Calculated properties

| crystal | space group | case | functional | remark | result | expt. |
|---|---|---|---|---|---|---|
| InS (indium monosulfide) | Pnnm | H interstitial, in the growth that favours it most | r2SCAN with HSE06 band edges | - | defect formation energy at the valence band maximum (q = +1) 0.12 eV; defect formation energy at the valence band maximum (q = -1) 3.53 eV | - |
| Ni2SiO4 (nickel orthosilicate) | Fd-3m | -1.5% uniaxial strain along [111], other dimensions held | DFT-r2SCAN | - | hole effective mass m_h* harmonically averaged over directions 1.355 m_0; highest spin magnetic moment among all atomic sites 1.661 μ_B; strain-induced change in total energy 2.676 meV atom⁻¹; uniaxial stress (tension positive) -5.647 GPa | unstrained Ni2SiO4 (Pnma): ordered moment = 2.08 μB (for Ni, 2 K, neutron powder diffraction) |
| In5Sb3Se3 | Pmm2 | - | GAM | - | lowest optical-branch frequency at the BZ center (negative for an imaginary mode) 30.30 cm^-1 | - |
| InCr4Se8 | F-43m | - | DFT-r2SCAN | - | ΔH_f -0.78 eV atom⁻¹ | - |
| In4CrCl6 | P4/mnc | - | r2SCAN+U+rVV10 | - | mean atoms-in-molecules (AIM) charge on In 0.78 e; mean atoms-in-molecules (AIM) charge on Cr 1.39 e; mean atoms-in-molecules (AIM) charge on Cl -0.75 e | - |
| LaPtPdIn | R3m | Cd substituting for In, 1 in 8 | HISS | - | average DOS within approximately ±0.4 eV of the Fermi level 0.400 states/eV per atom | - |
| melt-quenched amorphous Al0.57Si0.31Ge0.12O1.715 | - | - | r2SCAN+rVV10 | a learned potential made the glass | mass density (ρ) 3.030 g/cc; Young's modulus 110.380 GPa; mean coordination of the cations 4.311; average bond distance 1.747 Å; formation energy relative to the pure elements -2.907 eV atom⁻¹ | - |
| La2Ni | Cmcm | - | DFT-r2SCAN | - | bare conduction-electron plasma energy E_p 3.54 eV; lowest principal unscreened plasma frequency 3.21 eV; first (lowest) plasmon energy 10.70 eV; −Re(ε)/Im(ε) at a wavelength of 633 nm 0.41; solar-weighted absorptance of an optically thick sample 35 %; light transmittance τ_v of a 10 nm layer 25 % | - |
| melt-quenched amorphous SiBOxNy (Si:B = 87:13, O:N = 77:23) | - | - | r2SCAN+rVV10 | a learned potential made the glass | optical dielectric constant 2.48; static dielectric constant 4.52 | - |
| Ba3MnNb2O9 | P-3m1 | - | r2SCAN+U | - | root mean square atomic displacement (O, ∥ c, 298 K) 0.092 Å; rms thermal displacement of O atoms normal to the c axis at 298 K 0.092 Å | - |
| Mo5Ir4Rh | P4/mmm | - | BEEF-vdW | doubtful: it includes the strain energy of another functional's geometry | ΔH_f -0.26 eV atom⁻¹ | - |
| ScRh2Sn | P4/mmm | - | MACE-MPA-0 (machine-learned potential) | - | compression modulus 149 GPa | - |
| KNaAg2I4 | I222 | - | r2SCAN+rVV10 | - | energy above the convex hull 66 meV atom⁻¹; atomization energy per atom 2.64 eV atom⁻¹; calculated density 4.51 g/cc; formation energy per atom including spin-orbit coupling -0.847 eV atom⁻¹ | - |
| Na2GaAlTe4 | I-4 | - | r2SCAN+rVV10 | - | minimum aluminum–tellurium bond distance d_min 2.61 Å; minimum gallium–tellurium bond distance d_min 2.62 Å; minimum sodium–tellurium bond distance d_min 3.09 Å | - |
| M'-yttrium tantalate | - | Ta on the Y site | DD-RSH-CAM | - | charge-state transition level (-/2-) referenced to the VBM 6.13 eV; charge-state transition level (-/2-) under the CBM 0.81 eV; charge-state transition level (2-/3-) referenced to the VBM 6.30 eV; charge-state transition level (2-/3-) under the CBM 0.63 eV; charge-state transition level (3-/4-) referenced to the VBM 6.84 eV; charge-state transition level (3-/4-) under the CBM 0.09 eV | - |
| Ni4ZnCuAl2 | Cmmm | - | N12 | - | ΔH_f -0.45 eV atom⁻¹ | - |
| Ti2VIr2CoAl2 | P-4m2 | Ge atom occupying an Al lattice site, 1 in 8 | DFT-PBEsol | - | average DOS within approximately ±0.4 eV of the Fermi level 0.557 states/eV per atom; near-E_F spin polarization -24.04 %; total spin magnetic moment of the cell 12.97 μ_B; highest spin magnetic moment among all atomic sites 1.772 μ_B | - |
| Ba4CaCu2Fe4F28 | C2 | - | r2SCAN+U | - | energy above the convex hull 46 meV atom⁻¹; calculated density 4.49 g/cc | - |
| V3NiN | Pm-3m | - | DFT-r2SCAN | without LO-TO splitting | highest-frequency Γ mode without LO–TO splitting 780 cm^-1 | - |
| Rb2Ag4S3 | C2/m | Rb vacancy, site 4i at 0.17 0 0.34 | r2SCAN with HSE06 band edges | - | acceptor ionization energy (0/-) 0.03 eV; charge-state transition level (0/-) under the CBM 0.91 eV | - |
| RbSrAsO3 | P2_13 | temperature: 300 | DFT-r2SCAN | - | r2SCAN BTE lattice thermal conductivity along c at room temperature 0.78 W/m-K | - |
| NbNiSi | Imm2 | - | SevenNet-0 (machine-learned potential) | - | Debye temperature derived from elastic moduli 347.9 K | - |
| ZrNbMoN3 | P6_322 | - | HISS | - | average DOS within approximately ±0.4 eV of the Fermi level 0.214 states/eV per atom | - |
| (1 3 3) BaMg10Ag2 surface | Fmmm | - | DFT-r2SCAN | - | work function Φ 3.36 eV | - |